Simulation summary

Task: estimate the PBEsol result for LiCaN (space group P42/mmc) (remark: without LO-TO splitting).
Answer: highest Γ-point phonon frequency 753 cm⁻¹

Q: What does HSE06 give for In$_{3}$AlAsP$_{3}$ (space group Pmm2, #25) (remark: without LO-TO splitting)?
A: The highest Γ-point phonon frequency is 406 cm⁻¹.

Task: estimate the r²SCAN+rVV10 result for Sr$_{2}$Ca$_{3}$As$_{4}$ (space group P2$_{1}$/c, #14) (remark: without LO-TO splitting).
Answer: highest Γ-point phonon frequency 240 cm⁻¹

Q: What does r²SCAN give for Y3NbO7 (space group C2221) (remark: without LO-TO splitting)?
A: The highest Γ-point phonon frequency is 861 cm⁻¹.

Q: What does HSE06 give for Ba$_{3}$GaO$_{4}$F (space group I4/mcm, #140) (remark: without LO-TO splitting)?
A: The highest Γ-point phonon frequency is 639 cm⁻¹.

Task: estimate the MACE-MPA-0 (machine-learned potential) result for SrMg2P2O8 (space group R-3) (remark: without LO-TO splitting).
Answer: highest Γ-point phonon frequency 1098 cm⁻¹

Task: estimate the r²SCAN result for Cs$_{2}$U$_{2}$O$_{7}$ (space group C2/m, #12) (remark: without LO-TO splitting).
Answer: highest Γ-point phonon frequency 772 cm⁻¹

Task: estimate the rev-vdW-DF2 result for ZnTe (space group F-43m, #216) (remark: without LO-TO splitting).
Answer: highest Γ-point phonon frequency 172 cm⁻¹
Measurements on it find a highest zone-centre phonon of 177 cm⁻¹ (zinc blende, single crystal, 300 K, off-resonance Raman).

Task: estimate the PBEsol result for La$_{3}$Mn$_{2}$N$_{3}$P$_{2}$ (space group I4/mmm, #139) (remark: without LO-TO splitting).
Answer: highest Γ-point phonon frequency 755 cm⁻¹

Q: What does r²SCAN give for InGaN$_{2}$ (space group P3m1, #156) (remark: without LO-TO splitting)?
A: The highest Γ-point phonon frequency is 661 cm⁻¹.

Task: estimate the PBEsol result for NbAg$_{4}$ (space group I4/m, #87) ((001)-plane biaxial strain: -1%) (remark: without LO-TO splitting).
Answer: highest Γ-point phonon frequency 190 cm⁻¹

Task: estimate the PBEsol result for AgCuAl (space group Fmmm, #69) (remark: without LO-TO splitting).
Answer: highest Γ-point phonon frequency 319 cm⁻¹